Experimentally, BiCrO3 (C2/c) has a volume of 11.78 Å³/atom (7 K, diffraction). orthorhombic BiCrO3 was studied in hybrid DFT (HSE06), where its volume per atom equals 11.5 A^3/atom.
Tl3Cr2SbSe6 in C2/m was studied in r2SCAN+rVV10, where its volume per atom equals 24.7 A^3/atom.
RhCu4Al5 in C2/m, monoclinic (ε_biax = +3% in the (010) plane) was studied in PET-OMAD-S (machine-learned potential), where its volume per atom equals 14.3 A^3/atom.
AlGaSSe2 in R3m, rhombohedral was studied in rVV10, where its volume per atom equals 22.8 A^3/atom.
AuAg2Sn4 in C2/m (-3% biaxial strain in the (001) plane) was studied in DFT (r2SCAN), where its volume per atom equals 22.9 A^3/atom.
Within vdW-DF-cx, CaLaPd2As2 in P-3m1, trigonal (uniaxial strain ε = +3.6% along [11-20]) is found to have a volume per atom of 21.7 A^3/atom.
GaZrBr5 in C2/c was studied in r2SCAN+rVV10, where its volume per atom equals 36.6 A^3/atom.
Within DFT (r2SCAN), VMn3Ga2C2 in P3m1, trigonal is found to have a volume per atom of 11.5 A^3/atom.
NiSn2 in Fm-3m, cubic was studied in DFT (r2SCAN), where its volume per atom equals 20.1 A^3/atom.
Within DFT (PBEsol), AuSbO2 in R-3m, rhombohedral is found to have a volume per atom of 17.0 A^3/atom.
Within DFT (r2SCAN), CrFeRh14 in P4/mmm, tetragonal is found to have a volume per atom of 13.6 A^3/atom.
Sc4HfTiO10 in Amm2 was studied in SevenNet-l3i5+D3(BJ) (machine-learned potential), where its volume per atom equals 13.0 A^3/atom.
Measurements on K2TaCl6 (Fm-3m) find a volume of 27.72 Å³/atom (293 K, diffraction). K2TaCl6 in Fm-3m was studied in DFT (r2SCAN), where its volume per atom equals 26.7 A^3/atom.
In experiments on VRu (Pm-3m), the volume is 13.37 Å³/atom (diffraction). Within DFT (r2SCAN), B2 VRu is found to have a volume per atom of 13.3 A^3/atom.
Within DFT (r2SCAN), V3Ru4Cu in R-3m, rhombohedral is found to have a volume per atom of 13.1 A^3/atom.
Within r2SCAN+rVV10, Cu2PdF8 in C2/m, monoclinic is found to have a volume per atom of 11.9 A^3/atom.